Simulation summary

- Re3W–a-SiO2 interface: r2SCAN meta-GGA (remark: a learned potential made the glass) metal gate effective work function 4.168 eV, work function of the metal surface exposed by separating the interface 4.405 eV
- MoTe2O7 (space group P2_1/c), at T = 600 K: r2SCAN meta-GGA lattice thermal conductivity (κl) along [100] 1.1 W m⁻¹ K⁻¹, κph ∥ b 0.98 W m⁻¹ K⁻¹, lattice thermal conductivity along [001] 1.2 W m⁻¹ K⁻¹
- Nb8Ru (space group Fmmm): r2SCAN+rVV10, for the best-conducting or the mean polarisation lowest plasmon energy ħω_p (highest-conductivity or averaged polarization) 10.83 eV
- Mg2GaAl2 (space group Cmmm): r2SCAN meta-GGA Ga 4s PDOS at EF (states/eV/Ga atom) 0.074, Ga 4p PDOS at EF (states/eV/Ga atom) 0.40, Al 3p PDOS at EF (states/eV/Al atom) 0.37
- Zr2NbC2 (space group C2/m): r2SCAN meta-GGA ε2^inter(0.5 eV) 49, ε2^inter(0.75 eV) 36, ε2^inter(1 eV) 31, ε2^inter(1.25 eV) 23, ε2^inter(1.5 eV) 18, ε2^inter(2 eV) 13
- ScCoP (space group Pnma): r2SCAN meta-GGA K0 155 GPa
- BaBiTe2F (space group P4/nmm): r2SCAN shifted to the HSE06 gap+SOC static index of refraction (electronic only) 5.15, electronic contribution to the dielectric constant 26.6, birefringence in the long-wavelength limit 2.565, refractive-index anisotropy at 589 nm 1.810, E_onset (direct absorption, α = 1/μm) 0.58 eV
- Fe5Pt6Ga (space group Immm): r2SCAN meta-GGA N(EF) 0.46 per eV per atom
- RbPaSe2Cl (space group P2_1/m): r2SCAN+rVV10 average Bader volume of Rb 28.3 Å³, average Bader volume of Pa 21.4 Å³, average Bader volume of Se 39.0 Å³, average Bader volume of Cl 36.7 Å³
- CuAg7In24As16Se16 (space group P-42m): HSEsol calculated energy band gap 0.5 eV
- Pd2B (space group Pnnm), P = 4 GPa: PET-OMAD-S (machine-learned potential) volume 12 Å³/atom; vs lab value: Pd2B (Pnnm) at ambient pressure: volume 12.47 Å³/atom (diffraction)
- LaCo3Ga2 (space group P6/mmm): r2SCAN+SOC orbital magnetic moment of cobalt with spins along c 0.079 Bohr magnetons, orbital moment of Co for a-axis magnetisation 0.074 Bohr magnetons
- K4IBrCl2F4 (space group Amm2), -4.5% biaxial strain in the (001) plane, other dimensions held: r2SCAN meta-GGA static k value 7
- NaCl-type TlBr: r2SCAN+rVV10 mean on-site interatomic force constant (IFC) for Tl 25 N/m, mean on-site interatomic force constant (IFC) for Br 25 N/m
- Cu(111)/N-terminated tungsten carbide-structured TaN(0001) interface: r2SCAN+rVV10 ideal work of separation (W_sep) 2.97 J m-2, interfacial work of adhesion (bounded above by 2γ of the metal) 2.97 J m-2, contact angle 53.0 deg, separation between the metal and substrate slabs 1.59 angstrom
- RhPd2 (space group Immm): r2SCAN meta-GGA average Bader volume of Rh 14.7 Å³, average Bader volume of Pd 14.7 Å³